{"compound": "MgCdZn2Se4", "space_group": "Pmm2, no. 25", "method": "PET-OMAD-S (machine-learned potential)", "mean atomic volume [Å³ per atom]": 24.7}
{"compound": "ErFeC2", "space_group": "Amm2", "method": "r²SCAN", "mean atomic volume [Å³ per atom]": 11.9}
{"compound": "Sr2NiAl4Ge2", "space_group": "I4/mmm, no. 139", "method": "r²SCAN", "mean atomic volume [Å³ per atom]": 20.6}
{"compound": "CaAu5Zn", "space_group": "I-4m2, no. 119", "method": "HSE12s+SOC", "mean atomic volume [Å³ per atom]": 19.0}
{"compound": "alpha-VIr", "space_group": "Cmmm", "measured": "volume 13.67 Å³/atom (diffraction)", "method": "AM05", "mean atomic volume [Å³ per atom]": 13.3}
{"compound": "GaNbO4", "space_group": "I-4", "measured": "GaNbO4 (C2): volume 12.59 Å³/atom (diffraction)", "method": "mBEEF", "mean atomic volume [Å³ per atom]": 24.4}
{"compound": "Mn3Al5", "space_group": "Cmmm", "method": "PET-OMat-S (machine-learned potential)", "mean atomic volume [Å³ per atom]": 13.8}
{"compound": "KSbBr2F4", "space_group": "P4_2/m, no. 84", "method": "r²SCAN", "mean atomic volume [Å³ per atom]": 26.2}